{"formula": "Sn2Mn3", "sg": "Pnma, No. 62", "case": "neutral vacancy on the Sn sublattice, 4c site (0.44, 0.25, 0.1), under Sn-rich conditions", "xc": "r2SCAN meta-GGA", "remark": "ends as Mn on Sn's site beside a vacancy of Mn", "formation energy before relaxation [eV]": 2.30, "ΔM_tot [μB]": 3.1}
{"formula": "VRu2Si", "sg": "P4/mmm", "xc": "PET-OMAD-S (machine-learned potential)", "frequency of the lowest Γ-point optical mode (negative values denote imaginary frequencies) [cm⁻¹]": 155.4}
{"formula": "Pt3PdS8", "sg": "R-3m, No. 166", "xc": "r²SCAN+rVV10", "Pugh's ductility index (B/G)": 1.89, "longitudinal elastic wave velocity (vl) [km s⁻¹]": 3.47, "S-wave velocity VS [km s⁻¹]": 1.93, "Debye velocity [km s⁻¹]": 2.15, "Debye temperature [K]": 237, "minimum lattice thermal conductivity [W/(m·K)]": 0.56}
{"formula": "K2Ni2(SO4)3", "sg": "P213", "xc": "r²SCAN+U shifted to the HSE06 gap", "refractive index n (λ → ∞)": 1.63, "ε∞": 2.67, "RI at 589 nm": 1.65, "Abbe number": 68, "direct absorption onset at α = 1 μm⁻¹ [eV]": 5.63, "calculated blueshift of the absorption onset from the bandgap [eV]": 0.09, "experiment": "refractive index 1.7 (at 450-650 nm)"}
{"formula": "CaLa3Cu4", "sg": "P4/mmm", "xc": "r2SCAN meta-GGA", "cell volume per atom [Å³ per atom]": 24}
{"formula": "CrO2", "sg": "P-31m, No. 162", "xc": "r²SCAN+U", "maximum atomic magnetic moment μ_max [μB]": 2.16, "spontaneous magnetization [T]": 0.83, "absolute spin polarisation at the Fermi level [%]": 100, "E(lowest non-FM order) − E(FM) [meV per magnetic atom]": 69, "experiment": "CrO2 (P42/mnm): saturation magnetisation 0.628 T (approximate, magnetic recording material)"}
{"formula": "rock salt TaC", "sg": "Fm-3m, No. 225", "xc": "HSEsol", "cell volume per atom [Å³ per atom]": 11, "experiment": "volume 11.04 Å³/atom (diffraction)"}
{"formula": "NiAl(110) on Nb-ended Nb2AlC(0001) (211 MAX structure)", "xc": "r²SCAN+rVV10", "interfacial work of separation [J/m²]": 4.37, "Wad (capped at 2γ_metal) [J/m²]": 4.00, "wetting angle θ [degrees]": 0, "separation between the metal and substrate slabs [Å]": 2.22}
{"formula": "weberite-type InMgAg2F7", "xc": "r2SCAN meta-GGA", "number of electrons in occupied 4d states per Ag atom": 10, "silver 4d band centre (filled states only, valence band top at zero) [eV]": -0.90, "number of electrons in occupied 5s states per In atom": 0.4, "indium 5s band centre (filled states only, valence band top at zero) [eV]": -6.67, "number of electrons in occupied 5p states per In atom": 0.5, "indium 5p band centre (filled states only, valence band top at zero) [eV]": -5.05}
{"formula": "alpha-Y2Si2O7", "sg": "P-1", "case": "+1% uniaxial strain along [001]", "xc": "DFT (PBEsol)", "cell volume per atom [Å³ per atom]": 12, "experiment": "unstrained Y2Si2O7 (P-1): volume 11.89 Å³/atom (diffraction)"}
{"formula": "Sr3PtO6", "sg": "R-3", "xc": "r2SCAN meta-GGA", "phonon band centre [cm⁻¹]": 289, "Debye characteristic temperature from the first moment of the phonon spectrum [K]": 555, "width of the largest phonon bandgap [cm⁻¹]": 70, "ZPVE [meV/atom]": 53.8, "specific heat cv at 298 K [J g⁻¹ K⁻¹]": 0.373}
{"formula": "Ru2SrBaO8", "sg": "R-3, No. 148", "xc": "r2SCAN meta-GGA", "average volume of barium atoms by Bader partitioning [Å3]": 24.3, "average volume of strontium atoms by Bader partitioning [Å3]": 17.5, "average volume of ruthenium atoms by Bader partitioning [Å3]": 12.5, "average volume of oxygen atoms by Bader partitioning [Å3]": 16.1}
{"formula": "Ga3PtSc2YGe2", "sg": "Amm2, No. 38", "xc": "HSE06 hybrid DFT", "D(E) averaged from about 0.4 eV below to about 0.4 eV above EF [states/eV per atom]": 0.355}
{"formula": "Mg2PdIr", "sg": "Fm-3m, No. 225", "xc": "RPA@r²SCAN", "formation energy per atom [eV atom⁻¹]": -0.5}
{"formula": "C4H10N2O4", "sg": "Pccn, No. 56", "xc": "PET-MAD-S 1.6+D3(BJ) (machine-learned potential)", "cell volume per atom [Å³ per atom]": 8, "experiment": "volume 8.60 Å³/atom (293 K, diffraction)"}
{"formula": "K2AgBr3", "sg": "Pnma", "xc": "r²SCAN+rVV10", "number of electrons in occupied 3p states per K atom": 6.0, "potassium 3p band centre (filled states only, valence band top at zero) [eV]": -12.42, "number of electrons in occupied 4d states per Ag atom": 9.9, "silver 4d band centre (filled states only, valence band top at zero) [eV]": -2.02, "number of electrons in occupied 4p states per Br atom": 5.7, "bromine 4p band centre (filled states only, valence band top at zero) [eV]": -1.68}